Simulation summary

Calculations on the (101) face of β-yttrium fluoride (F-terminated, with F beneath) with r2SCAN meta-GGA yield an outward displacement of the outermost F atoms relative to the slab centre of -0.11 angstrom.
With r²SCAN+rVV10, we obtain for C11H6O4 (P-1) a mean Bader charge on carbon atoms of 0.37 e, a mean Bader charge on hydrogen atoms of 0.11 e and a mean Bader charge on oxygen atoms of -1.17 e.
Calculations on CaY4S7 (Cm) with HSE06 hybrid DFT yield a computed minimum direct energy gap of 2.37 eV and a computed energy gap including spin-orbit interaction of 1.94 eV.
With r2SCAN meta-GGA, we obtain for La2RuZn6 (C2/m) a shear modulus G of 22.7 GPa, a modulus of elasticity of 60.9 GPa, a Poisson's ratio σ of 0.34, a density ρ of 7.34 g cm⁻³, a modulus of hydrostatic compression of 55.3 GPa and an A_U of 8.6.
Calculations on MgSbO3 (R-3) with TASK yield a computed smallest valence-to-conduction band gap at the same k-point of 2.997 eV.
With r²SCAN+rVV10, we obtain for As2OSe2 (P-1) a lattice contribution to the thermal conductivity at 300 K, maximized over direction (Boltzmann equation, r2SCAN functional) of 2.10 W m-1 K-1.
Calculations on BaCu4Se4 (I4/m) with r2SCAN meta-GGA yield an unscreened Drude ħω_p of 2.49 eV, an unscreened plasma energy (minimum over polarisation directions) of 2.11 eV, a lowest plasmon energy ħω_pl of 1.43 eV, a width of the transparency window above the plasmon of 0.00 eV, a solar absorptance of an opaque sample of 67 % and a daylight transmittance of a 10 nm film of 75 %.
Calculations on Sc2Pt4AlGe (Amm2) with DFT (PBEsol) yield a formation energy of -1.08 eV/atom.
With r²SCAN+rVV10, we obtain for CsSm2Ag3Te5 (Cmcm) a centroid of the Cs-projected phonon DOS of 61 cm-1, a centroid of the Ag-projected phonon DOS of 75 cm-1, a centroid of the Sm-projected phonon DOS of 91 cm-1 and a centroid of the Te-projected phonon DOS of 103 cm-1.
Calculations on Sc4AgCu2Ga (R-3m) with PET-MAD-S 1.6 (machine-learned potential) yield a lowest optical-branch frequency at the BZ center (negative for an imaginary mode) of 71.88 cm-1.
Calculations on the (001) surface of B19 MoRh (Pmma) (ending in Rh over Mo) with r2SCAN meta-GGA yield a mean in-plane tensile surface stress of 2.7 N/m.
With r2SCAN meta-GGA, we obtain for the 99Ru Mössbauer spectrum of Ru2CrSi (Fm-3m) a Ru isomer shift relative to Ru metal of -0.32 mm/s, a quadrupole coupling eQV_zz at the Ru site of -0.01 mm/s, an electric field gradient V_zz at Ru of -0.161 ×10²¹ V/m² and a quadrupole asymmetry parameter for ruthenium of 0.26.
With DFT (PBEsol), we obtain for the (010) face of Ba6NO3F2 (C2/m) (slab thickness = 17.6 Å) a DOS near E_F (about ±0.2 eV) of 0.262 states/eV per atom.
Calculations on NaHg2Cl5 (P1) with r²SCAN+rVV10 yield a NN Hg–Cl separation of 2.33 angstrom and a NN Na–Cl separation of 2.68 angstrom.
With r²SCAN+rVV10, we obtain for C10H12CuN8O (P-1) an occupation n_2p per N atom of 3.3, a normalized first moment of the occupied N 2p projected density of states about the VBM of -4.91 eV, an occupation n_1s per H atom of 0.6 and a normalized first moment of the occupied H 1s projected density of states about the VBM of -6.90 eV.
With r2SCAN meta-GGA, we obtain for SrAuIn6 (P4/mmm) a resistivity–mean free path product along the worst axis of 29.3 ×10⁻¹⁶ Ω m².
With DFT-LDA, we obtain for Zr2VIn (P4/mmm) (in the Zr2TaIn lattice) (remark: doubtful) a net magnetization of 0.00 μ_B/atom.
Calculations on the (01-12) face of SrCu2GeS4 (P3221) (S-terminated, with CuS beneath, from the bulk band edges) with HSE06 hybrid DFT yield a surface ionization potential of 5.78 eV.
Calculations on DyMn3Co2 (Cmmm) with r2SCAN meta-GGA (remark: 4f moments left out) yield a site magnetic moment (max.) of 3.70 μB, a saturation magnetic polarisation J_s of 0.58 T, an absolute DOS spin polarization at E_F of 36 % and an energy by which FM order is favored over the best competing order of -34 meV per magnetic atom.
With r²SCAN+U, we obtain for BaNp2F11 (Ima2) a formation energy of -3.82 eV/atom.
In experiments on MgSO4 (Cmcm), the quadrupole coupling is 2.14 MHz (for S, for ³³S, by solid-state NMR). With r2SCAN meta-GGA, we obtain for magnesium sulfate (I-4) a size of the S NMR quadrupolar coupling C_Q of 0.476 MHz, a highest ν_NQR(S) of 0.238 MHz, an electric field gradient V_zz at O of 14.1 ×10²¹ V/m², a quadrupole asymmetry parameter for oxygen of 0.06, a size of the O NMR quadrupolar coupling C_Q of 8.72 MHz and a highest ν_NQR(O) of 2.61 MHz.
With r²SCAN+rVV10, we obtain for Cs2CeI4Br2 (C2/m) an energy above the hull (EAH) of 7 meV/atom, a cohesive energy of the solid of 3.35 eV/atom, a density ρ of 4.61 g cm⁻³ and a ΔH_f (incl. SOC) of -1.712 eV/atom.
Calculations on a fluorine substitutional on oxygen in silver dimolybdate (P-1) (2i Wyckoff site with reduced coordinates (0.17, 0.05, 0.67)) with r²SCAN with HSE06 band edges (remark: further charges may be stable) yield a no-phonon line energy for hole trapping by the defect in charge state 0 of 2.10 eV, a relaxation energy for hole capture in charge state 0 of 0.69 eV, an average vibrational quantum for hole capture by a center of charge 0 of 68 meV, a Huang–Rhys factor S (lower bound, hole capture, q = 0) of 10.1, a classical barrier for nonradiative hole capture in charge state 0 of 0.72 eV and an emission peak energy for radiative hole capture in charge state 0 of 1.41 eV.
Calculations on p-type conduction in cubic silver oxide (Pn-3m) with r²SCAN + spin-orbit coupling (remark: The undoped crystal's own electrons and holes change the coefficient by 10 μV/K or more up to 10¹⁹ per cm³ at 300 K, up to 10²⁰ at 600 K and up to 10²⁰ at 900 K, and the second set's often at heavier doping and lower temperature too. Those values, of which some even have their sign reversed, hang on the gap, and on giving electrons and holes the same relaxation time. r2SCAN usually makes a gap too narrow. HSE06 gives these bands a gap of 0.99 eV) yield a maximum power factor divided by relaxation time at 300 K of 9.1 ×10¹⁰ W/(m K² s), a maximum power factor divided by relaxation time at 600 K of 29 ×10¹⁰ W/(m K² s) and a maximum power factor divided by relaxation time at 900 K of 48 ×10¹⁰ W/(m K² s).
With DFT (PBEsol), we obtain for Al3NP2 (P-4m2) a computed max. energy gap near E_F of 0.354 eV and a computed energy gap between occupied and unoccupied states of 0.354 eV.
With r2SCAN meta-GGA, we obtain for Zn2Cd3S3Te2 (R3m) a lowest optical-branch frequency at the BZ center (negative for an imaginary mode) of 25.81 cm-1.
Calculations on C14H18Cl2N2S2 (P21/c) with r²SCAN+rVV10 yield an energy above the hull (EAH) of 168 meV/atom, a cohesive energy of the solid of 4.57 eV/atom and a density ρ of 1.40 g cm⁻³.
With r2SCAN meta-GGA, we obtain for Ca2Au2Al (C2/m) a computed energy gap including spin-orbit interaction of 0.00 eV.
Calculations on MgCd4S2Se3 (R3m) with PET-OMat-S (machine-learned potential) yield a G_Hill of 16.22 GPa, a Young's modulus (Voigt–Reuss–Hill average) of 43.70 GPa, a single-crystal elastic constant C11 of 73.83 GPa, a single-crystal elastic constant C12 of 36.67 GPa, a single-crystal elastic constant C13 of 32.26 GPa and a single-crystal elastic constant C33 of 79.34 GPa.
With r2SCAN meta-GGA, we obtain for Sr3LaAl3TaO12 (Cmmm) a total spin magnetic moment with spin-orbit coupling of 0.95 μB per formula unit.
Calculations on the (10-11) face of AsTe2 (P-3m1) (slab thickness = 15.0 Å) with DFT (PBEsol) yield a surface energy σ of 0.45 J/m^2.
In the lab, GaTe (C2/m) shows an electronic permittivity of 6.2. Calculations on ε-gallium telluride with r²SCAN+rVV10 and r²SCAN yield a Raman shift of the strongest line of 103 cm-1, a strongest Raman peak area as % of total spectral area of 93, a Raman efficiency (strongest line) of 10000 ×10⁻⁹ per cm per sr, a total Raman scattering efficiency of 11000 ×10⁻⁹ per cm per sr and an average electronic dielectric constant of 8.55.